{"compound": "ULi₃N₃", "space_group": "I4mm", "method": "r²SCAN", "total magnetic moment per atom [Bohr magnetons per atom]": 0.00}
{"compound": "CdTl₂GeS₄", "space_group": "I4̄2m", "method": "r2SCAN+rVV10", "total magnetic moment per atom [Bohr magnetons per atom]": 0.00}
{"compound": "SnCa₃Se₄", "space_group": "P4/mmm", "method": "optB86b-vdW", "total magnetic moment per atom [Bohr magnetons per atom]": 0.00}
{"compound": "La3SmFe2Ga2O12", "space_group": "R32", "method": "r²SCAN", "remark": "4f moments left out", "total magnetic moment per atom [Bohr magnetons per atom]": 0.00}
{"compound": "VNi₂Te₃", "space_group": "P2₁/m", "method": "r2SCAN+rVV10", "total magnetic moment per atom [Bohr magnetons per atom]": 0.00}
{"compound": "Hf₂Se", "space_group": "Pnnm", "method": "r²SCAN", "total magnetic moment per atom [Bohr magnetons per atom]": 0.00}
{"compound": "NpNaSeS", "space_group": "R3m", "method": "r2SCAN+rVV10", "total magnetic moment per atom [Bohr magnetons per atom]": 0.00}
{"compound": "LiGdMg₂", "space_group": "I4/mmm", "system": "at the lattice parameters of Mg₂GdAg", "method": "PBEsol+SOC", "total magnetic moment per atom [Bohr magnetons per atom]": 0.00}
{"compound": "Pd12Pt3Ag", "space_group": "P4/mmm", "method": "r²SCAN", "total magnetic moment per atom [Bohr magnetons per atom]": 0.34}
{"compound": "AuUSb₂", "space_group": "P4/nmm", "system": "(001) plane strained biaxially by +1%", "method": "HSEsol", "total magnetic moment per atom [Bohr magnetons per atom]": 0.00, "experiment": "unstrained AuUSb2 (P4/nmm): saturation moment per atom 0.2 μB (1.9 K, spontaneous magnetization)"}
{"compound": "RuAg₂Br₆", "space_group": "R3̄", "method": "rev-vdW-DF2", "total magnetic moment per atom [Bohr magnetons per atom]": 0.20}
{"compound": "Sr13Mg2", "space_group": "P-1", "method": "r²SCAN", "total magnetic moment per atom [Bohr magnetons per atom]": 0.07}
{"compound": "TiSrO₃", "space_group": "R3̄", "method": "r²SCAN", "total magnetic moment per atom [Bohr magnetons per atom]": 0.00}
{"compound": "PdMn₂I₆", "space_group": "P3̄1m", "method": "r2SCAN+U+rVV10", "total magnetic moment per atom [Bohr magnetons per atom]": 0.00}
{"compound": "Cu₄P₃O₁₂", "space_group": "P1̄", "method": "r²SCAN", "total magnetic moment per atom [Bohr magnetons per atom]": 0.00}
{"compound": "As4Se2S3", "space_group": "C2/c", "method": "r2SCAN+D4", "total magnetic moment per atom [Bohr magnetons per atom]": 0.00}
{"compound": "V₅B₆", "space_group": "Cmmm", "method": "r²SCAN", "total magnetic moment per atom [Bohr magnetons per atom]": 0.00}
{"compound": "half-Heusler NbCoSb", "space_group": "F-43m", "method": "r²SCAN", "total magnetic moment per atom [Bohr magnetons per atom]": 0.33}
{"compound": "Au₃Pd₂Hf", "space_group": "C2/m", "method": "r²SCAN", "total magnetic moment per atom [Bohr magnetons per atom]": 0.00}
{"compound": "Cs2KRuH6", "space_group": "Fm-3m", "method": "r2SCAN+SOC", "total magnetic moment per atom [Bohr magnetons per atom]": 0.10}
{"compound": "CrRhZnGa", "space_group": "F-43m", "method": "r²SCAN", "total magnetic moment per atom [Bohr magnetons per atom]": 0.83}
{"compound": "Np₂O₃Cl₄", "space_group": "P1̄", "method": "r2SCAN+rVV10", "total magnetic moment per atom [Bohr magnetons per atom]": 0.00}
{"compound": "GdAgOSe", "space_group": "P4/nmm", "system": "+4.5% biaxial strain in the (001) plane", "method": "PBEsol+SOC", "total magnetic moment per atom [Bohr magnetons per atom]": 1.74}
{"compound": "Pt₂Co", "space_group": "C2/m", "method": "WC", "total magnetic moment per atom [Bohr magnetons per atom]": 0.84}
{"compound": "Ag6IrF12", "space_group": "R-3", "method": "r²SCAN", "remark": "the magnetic order is undecided", "total magnetic moment per atom [Bohr magnetons per atom]": 0.16}
{"compound": "Y2Cu3As4", "space_group": "R-3m", "method": "r2SCAN+rVV10", "total magnetic moment per atom [Bohr magnetons per atom]": 0.00}
{"compound": "GaIr₂Ba₃", "space_group": "P2₁/c", "method": "r²SCAN", "total magnetic moment per atom [Bohr magnetons per atom]": 0.00}
{"compound": "CdMgSeS", "space_group": "P3m1", "method": "r2SCAN+rVV10", "total magnetic moment per atom [Bohr magnetons per atom]": 0.00}
{"compound": "Ru₄FeMnHf₂", "space_group": "I4/mmm", "method": "LDA", "total magnetic moment per atom [Bohr magnetons per atom]": 0.84}
{"compound": "OsK₄O₅", "space_group": "C2", "method": "r²SCAN", "total magnetic moment per atom [Bohr magnetons per atom]": 0.00}
{"compound": "PdCo₂FeN", "space_group": "P4/mmm", "method": "r²SCAN", "total magnetic moment per atom [Bohr magnetons per atom]": 1.33}
{"compound": "Li2CuVO4", "space_group": "Pc", "method": "r2SCAN+U", "total magnetic moment per atom [Bohr magnetons per atom]": 0.00}